rhombohedral CoFe₄O₈Zn [R3m] by r2SCAN+U → average net Bader charge per Zn atom 1.37 e, average net Bader charge per Co atom 1.37 e, average net Bader charge per Fe atom 1.89 e, average net Bader charge per O atom -1.29 e
tetragonal LaMg₄Sn₂ [P4₂/mnm] by DFT-r2SCAN → magnitude of e²qQ/h at the Mg site 1.55 MHz, highest zero-field quadrupole resonance frequency of the Mg nuclei 0.456 MHz, Sn-site Vzz 8.73 ×10²¹ V/m², electric field gradient asymmetry η at the tin nucleus 0.13
rhombohedral AlGaO₃ [R3c] by MACE-MPA-0 (machine-learned potential) → cell volume per atom 9.3 A^3/atom
hexagonal BaPt₄Sn₂Sr [P-6m2] by DFT-r2SCAN → Sn 5p PDOS per atom integrated over occupied states 3.0, tin 5p band centre (filled states only, Fermi level at zero) -3.50 eV
Zr4ON3 [R-3m] by DFT-r2SCAN → cell volume per atom 12.1 A^3/atom
monoclinic Br₈CrRb₃Tl₃ [C2/m] by r2SCAN+U+rVV10 → valence band edge splitting ΔEv between spin channels 1.01 eV, absolute difference between majority- and minority-spin CBM energies 1.30 eV
TiTa4Fe5 [P4/mmm] by DFT-r2SCAN → interband imaginary permittivity ε″ at 0.5 eV 35, interband imaginary permittivity ε″ at 0.75 eV 20, interband imaginary permittivity ε″ at 1 eV 24, interband imaginary permittivity ε″ at 1.25 eV 27, interband imaginary permittivity ε″ at 1.5 eV 26, interband imaginary permittivity ε″ at 2 eV 24
SrTb2S4 [Pnma] by DFT-r2SCAN → stiffness coefficient c11 81.6 GPa, stiffness coefficient c12 36.1 GPa, stiffness coefficient c13 35.9 GPa, stiffness coefficient c22 132 GPa, stiffness coefficient c23 45.8 GPa, stiffness coefficient c33 122 GPa
BaGa2Sb2O7 [R32] by DFT-r2SCAN (remark: signs depend on the cell's orientation) → frequency-doubling coefficient d11 -2.93 pm/V
monoclinic F₇SmZr [P2₁] by DFT-r2SCAN → cell volume per atom 16.2 A^3/atom [experimental value: volume = 15.87 Å³/atom (diffraction)]
tetragonal La₂Pt₄SnZn₃ [P-4m2] by DFT-r2SCAN → La 5d partial density of states at the Fermi level per eV per La atom 0.93, La 4f partial density of states at the Fermi level per eV per La atom 0.11, Pt 5d partial density of states at the Fermi level per eV per Pt atom 0.29, Zn 3d partial density of states at the Fermi level per eV per Zn atom 0.013, Sn 5s partial density of states at the Fermi level per eV per Sn atom 0.030, Sn 5p partial density of states at the Fermi level per eV per Sn atom 0.82
tetragonal CaGaSiZn₂ [I-4m2] by DFT-r2SCAN → resistivity × MFP, worst axis 84.0 ×10⁻¹⁶ Ω m²
Ti2AgGa [Fm-3m] by PET-MAD-S 1.6 (machine-learned potential) → lowest Γ-point phonon frequency excluding acoustic modes (imaginary reported as negative) 115.4 1/cm
orthorhombic Ca₂N₄WZn [Pmn2₁] by r2SCAN shifted to the HSE06 gap → direct absorption edge (α = 1 μm⁻¹) 3.65 eV, computed absorption onset relative to the band gap 0.26 eV, direct absorption edge (α = 10 μm⁻¹) 4.14 eV, 589 nm absorption coefficient due to k-conserving transitions 0.00 per μm, limiting efficiency of a 0.5-micrometre-thick solar cell based on the direct absorption spectrum 0.8 %
rhombohedral Al₃NO₃ [R-3m], at 300 K by DFT-r2SCAN → lattice thermal conductivity along the a axis within a single 100 nm grain 20 W/(m·K), κL ∥ b (within one 100 nm grain) 20 W/(m·K), phonon thermal conductivity in the c direction inside one 100 nm grain 23 W/(m·K)
rhombohedral PdPt₃Se₈ [R-3m] by r2SCAN+rVV10 → ionisation energy of the monolayer 5.90 eV, χ (monolayer) 4.87 eV, geometric thickness of one layer (without vdW radii) 2.66 angstrom, single-layer strain on separation from the parent crystal -0.2 %, bulk interlayer spacing 5.74 angstrom, shortest interlayer contact 3.75 angstrom